Within r2SCAN, antiperovskite AlTi3C (ε_[110] = +0.75%, uniaxial) is found to have a computed electronic band gap of 0.00 eV.
The (100) surface plane of barium indium gallium germanide (BaInGa2Ge) in C2 (7.2 Å thin film) was studied in r2SCAN, where its computed electronic band gap equals 0.00 eV.
Cd3PbSe3Te in Pmm2 (biaxial ε∥ = -3%, (010) plane) was studied in rev-vdW-DF2, where its computed electronic band gap equals 1.26 eV.
lanthanum europium hydride (LaEuH5) in I41md was studied in HSE06, where its computed electronic band gap equals 0.00 eV.
Within HSE06, C13H13N3OS in P21 is found to have a computed electronic band gap of 3.00 eV.
Mg2SnZnO4 in Pmm2 was studied in GW (G0W0 from r2SCAN), where its computed electronic band gap equals 2.14 eV.
Within r2SCAN+rVV10, C9H10AgClN6O4 in P-1 is found to have a computed electronic band gap of 2.30 eV.
Al4PAsSb2 in I-42m was studied in evGW0@r2SCAN, where its computed electronic band gap equals 1.72 eV.
Ge4Se3S in Cm was studied in r2SCANh, where its computed electronic band gap equals 1.56 eV. Experimentally, GeS0.25Se0.75 (alloy, Pnma) has a band gap of 1.27 eV (nanostructure, diffuse reflectance).
Within HSE06, β-BBO (barium metaborate) (+2% strain along [0001], no Poisson relaxation) is found to have a computed electronic band gap of 6.52 eV. Measurements on unstrained BaB2O4 (β, R3c) find a band gap of 6.2 eV (single crystal, 298 K, direct).
lithium calcium tin bromide (Li2CaSnBr6) in R3 was studied in HSE06, where its computed electronic band gap equals 4.04 eV.
Within HSE06, rubidium lithium yttrium chloride (RbLi2YCl6) in R-3 (cell parameters taken from RbLi2BiCl6) is found to have a computed electronic band gap of 6.80 eV.
Within HSE06, NpAg3I2Cl6 in C2/m is found to have a computed electronic band gap of 0.00 eV.
Within LDA, C6H2B2Cl2O4 in P-1 (under 4 GPa pressure) is found to have a computed electronic band gap of 2.95 eV.
Within r2SCAN, TiIrMgAl intermetallic in F-43m (cell parameters taken from TiIrZnAl) is found to have a computed electronic band gap of 1.13 eV.
cesium copper hafnium selenide (Cs2Cu2HfSe4) in C222 was studied in HSE06, where its computed electronic band gap equals 2.69 eV.